Calculated properties

* RbV₃O₆ (P2₁/c, #14): r²SCAN+U volume 15.2 A^3/atom
* BaSrB₂O₅ (P1̄, #2): r2SCAN volume 14.7 A^3/atom
* L12 PtCu₃, at a pressure of 6 GPa: MEAM (force field) volume 12.3 A^3/atom
* Cr₂TaO₆ (Pna2₁, #33): r²SCAN+U+rVV10 volume 10.3 A^3/atom
* rutile ZnF₂, at a pressure of 16 GPa: PET-MAD-S 1.6 (machine-learned potential) volume 10.3 A^3/atom; vs expt.: ZnF2 (P42/mnm) at ambient pressure: volume 11.55 Å³/atom (diffraction)
* PaXeF₉ (P1̄, #2): r²SCAN+D4 volume 16.1 A^3/atom
* B2 ScAg (Pm-3m): PBE volume 20.4 A^3/atom; vs expt.: volume 19.86 Å³/atom (diffraction)
* rock-salt NaBr, uniaxial [001] strain of -1%: r2SCAN volume 25.9 A^3/atom; vs expt.: unstrained NaBr (Fm-3m): volume 26.64 Å³/atom (diffraction)
* La2OsIr3Si4 (C222): PBE volume 17.9 A^3/atom
* ordered Cs₀.₅K₀.₅BaF₃ (P2₁/m, #11): r2SCAN volume 20.2 A^3/atom
* NaMg(SO₄)F (C2/c, #15): r2SCAN volume 11.4 A^3/atom
* BaS₃ (P4̄2₁m, #113): r2SCAN volume 25.2 A^3/atom; vs expt.: BaS3 (P21212): volume 24.16 Å³/atom (diffraction)
* B1 SiC: r2SCAN volume 8.2 A^3/atom; vs expt.: SiC (R3m): volume 10.36 Å³/atom (diffraction)
* ordered Hf₀.₅Ti₀.₅ZnAl₂ (P4/mmm, #123): r2SCAN volume 15.7 A^3/atom
* hexagonal Li₃P (P6₃/mmc, #194), (112̄0) biaxial strain, ε = +1.5%: PBEsol volume 14.7 A^3/atom; vs expt.: unstrained Li3P (P63/mmc): volume 14.63 Å³/atom (167 K, diffraction)
* cubic ReO₃ (Pm3̄m, #221), at a pressure of 5 GPa: MACE-MPA-0 (machine-learned potential) volume 13.3 A^3/atom; vs expt.: ReO3 (Pm-3m) at ambient pressure: volume 13.02 Å³/atom (diffraction)